DFT results

When monoclinic Mg2Rh4Zn3 (space group C2/m) is calculated with r²SCAN, the energy above hull is 67 meV/atom, the cohesive energy is 3.69 eV/atom, the states at Fermi level is 0.44 per eV per atom, the unenhanced Sommerfeld coefficient is 9.36 mJ/(mol K²) and the density is 8.56 g/cm³.
We ran r²SCAN on tetragonal NdAu2Ge2 (space group I4/mmm) (remark: 4f levels left out) and found that its energy above hull is 10 meV/atom, its states at Fermi level is 0.25 per eV per atom, its unenhanced Sommerfeld coefficient is 2.90 mJ/(mol K²), its density is 11.14 g/cm³ and its formation energy with spin-orbit coupling is -0.578 eV/atom.
When trigonal LaMgOsO6 (space group P312) is calculated with r²SCAN, the energy above hull is 33 meV/atom, the cohesive energy is 5.67 eV/atom, the states at Fermi level is 0.44 per eV per atom, the unenhanced Sommerfeld coefficient is 9.36 mJ/(mol K²), the density is 6.22 g/cm³ and the formation energy with spin-orbit coupling is -2.250 eV/atom.
We ran r²SCAN on Y12Co6Te (space group Im-3) and found that its energy above hull is 31 meV/atom, its cohesive energy is 4.43 eV/atom, its states at Fermi level is 0.57 per eV per atom, its unenhanced Sommerfeld coefficient is 25.7 mJ/(mol K²), its density is 5.54 g/cm³ and its formation energy with spin-orbit coupling is -0.214 eV/atom.
When monoclinic Ta2WMo6 (space group C2/m) is calculated with r²SCAN, the energy above hull is 28 meV/atom, the cohesive energy is 6.51 eV/atom, the states at Fermi level is 0.46 per eV per atom, the unenhanced Sommerfeld coefficient is 9.72 mJ/(mol K²), the density is 12.84 g/cm³ and the formation energy with spin-orbit coupling is -0.101 eV/atom.
We ran r²SCAN on hexagonal TiNiZn (space group P-62m) and found that its energy above hull is 44 meV/atom, its cohesive energy is 3.94 eV/atom, its states at Fermi level is 0.72 per eV per atom, its unenhanced Sommerfeld coefficient is 5.10 mJ/(mol K²) and its density is 7.13 g/cm³.
When NdNiSn (space group Pnma) is calculated with r²SCAN (remark: 4f levels left out), the energy above hull is 0.0 meV/atom, the states at Fermi level is 0.78 per eV per atom, the unenhanced Sommerfeld coefficient is 5.52 mJ/(mol K²), the density is 8.21 g/cm³ and the formation energy with spin-orbit coupling is -0.651 eV/atom.
When monoclinic La2Ru2Si2B (space group C2/m) is calculated with r²SCAN, the energy above hull is 3 meV/atom, the cohesive energy is 5.96 eV/atom, the states at Fermi level is 0.44 per eV per atom, the unenhanced Sommerfeld coefficient is 7.21 mJ/(mol K²) and the density is 6.61 g/cm³.
We ran r²SCAN on orthorhombic LaNiC2 (space group Amm2) and found that its energy above hull is 0.0 meV/atom, its cohesive energy is 6.30 eV/atom, its states at Fermi level is 0.51 per eV per atom, its unenhanced Sommerfeld coefficient is 4.76 mJ/(mol K²) and its density is 6.61 g/cm³. When LaNiC2 (Amm2) is measured, the Sommerfeld coefficient is 7.72 mJ/(mol K²) (from 3.5 to 20 K, from the heat capacity, on a polycrystal).
We ran r²SCAN on tetragonal CoNi8 (space group I4/mmm) and found that its energy above hull is 95 meV/atom, its cohesive energy is 4.57 eV/atom, its states at Fermi level is 1.01 per eV per atom, its unenhanced Sommerfeld coefficient is 21.42 mJ/(mol K²) and its density is 9.13 g/cm³.
We ran r²SCAN on tetragonal GdNi2As2 (space group I4/mmm) and found that its energy above hull is 44 meV/atom, its cohesive energy is 4.64 eV/atom, its states at Fermi level is 0.34 per eV per atom, its unenhanced Sommerfeld coefficient is 4.05 mJ/(mol K²) and its density is 8.77 g/cm³.
We ran r²SCAN on hexagonal Nb2IrAl3 (space group P6_3/mmc) and found that its energy above hull is 0.0 meV/atom, its cohesive energy is 5.83 eV/atom, its states at Fermi level is 0.52 per eV per atom, its unenhanced Sommerfeld coefficient is 7.38 mJ/(mol K²), its density is 8.22 g/cm³ and its formation energy with spin-orbit coupling is -0.702 eV/atom.
We ran r²SCAN on monoclinic Nb2Mn3Ga (space group C2) and found that its energy above hull is 15 meV/atom, its cohesive energy is 4.41 eV/atom, its states at Fermi level is 0.76 per eV per atom, its unenhanced Sommerfeld coefficient is 10.80 mJ/(mol K²) and its density is 7.80 g/cm³.
We ran r²SCAN on Y3Ag2Zn4 (space group C2/m) and found that its energy above hull is 33 meV/atom, its cohesive energy is 3.04 eV/atom, its states at Fermi level is 0.70 per eV per atom, its unenhanced Sommerfeld coefficient is 14.94 mJ/(mol K²) and its density is 6.63 g/cm³.
We ran r²SCAN on β-V4As3 and found that its energy above hull is 0.0 meV/atom, its cohesive energy is 4.53 eV/atom, its states at Fermi level is 0.42 per eV per atom, its unenhanced Sommerfeld coefficient is 7.00 mJ/(mol K²) and its density is 6.54 g/cm³.
When monoclinic Sc6InAs2Se3 (space group C2/m) is calculated with r²SCAN, the energy above hull is 71 meV/atom, the cohesive energy is 4.83 eV/atom, the states at Fermi level is 0.34 per eV per atom, the unenhanced Sommerfeld coefficient is 9.5 mJ/(mol K²) and the density is 5.02 g/cm³.
When hexagonal Rh2Zn3Sn2 (space group P6_3/mmc) is calculated with r²SCAN, the energy above hull is 35 meV/atom, the cohesive energy is 3.48 eV/atom, the states at Fermi level is 0.42 per eV per atom, the unenhanced Sommerfeld coefficient is 6.86 mJ/(mol K²), the density is 8.71 g/cm³ and the formation energy with spin-orbit coupling is -0.358 eV/atom.
When tetragonal Sr2Cu3AuAs4 (space group P-4m2) is calculated with r²SCAN, the energy above hull is 36 meV/atom, the cohesive energy is 3.61 eV/atom, the states at Fermi level is 0.37 per eV per atom, the unenhanced Sommerfeld coefficient is 8.8 mJ/(mol K²), the density is 7.37 g/cm³ and the formation energy with spin-orbit coupling is -0.592 eV/atom.
When Li2Sr3In (space group P-3m1) is calculated with r²SCAN, the energy above hull is 19 meV/atom, the cohesive energy is 2.04 eV/atom, the states at Fermi level is 0.72 per eV per atom, the unenhanced Sommerfeld coefficient is 10.20 mJ/(mol K²) and the density is 3.04 g/cm³.
When hexagonal Zr3C2As (space group P6_3/mmc) is calculated with r²SCAN, the energy above hull is 4 meV/atom, the cohesive energy is 6.97 eV/atom, the states at Fermi level is 0.33 per eV per atom, the unenhanced Sommerfeld coefficient is 4.62 mJ/(mol K²) and the density is 6.74 g/cm³.
When tetragonal TiTaB4 (space group I-4m2) is calculated with r²SCAN, the energy above hull is 23 meV/atom, the cohesive energy is 7.15 eV/atom, the states at Fermi level is 0.21 per eV per atom, the unenhanced Sommerfeld coefficient is 3.06 mJ/(mol K²), the density is 8.57 g/cm³ and the formation energy with spin-orbit coupling is -0.916 eV/atom.
We ran r2SCAN+U on monoclinic Cr2(PO4)3 (space group P2_1/c) and found that its energy above hull is 77 meV/atom, its states at Fermi level is 0.25 per eV per atom, its unenhanced Sommerfeld coefficient is 10.2 mJ/(mol K²) and its density is 3.24 g/cm³.
When SrAuSn4 (space group Cmcm) is calculated with r²SCAN, the energy above hull is 103 meV/atom, the cohesive energy is 3.35 eV/atom, the states at Fermi level is 0.41 per eV per atom, the unenhanced Sommerfeld coefficient is 5.82 mJ/(mol K²), the density is 7.59 g/cm³ and the formation energy with spin-orbit coupling is -0.310 eV/atom.
We ran r²SCAN on orthorhombic Sc2Pd3Si5 (space group Ibam) and found that its energy above hull is 72 meV/atom, its cohesive energy is 5.04 eV/atom, its states at Fermi level is 0.30 per eV per atom, its unenhanced Sommerfeld coefficient is 7.0 mJ/(mol K²) and its density is 5.69 g/cm³.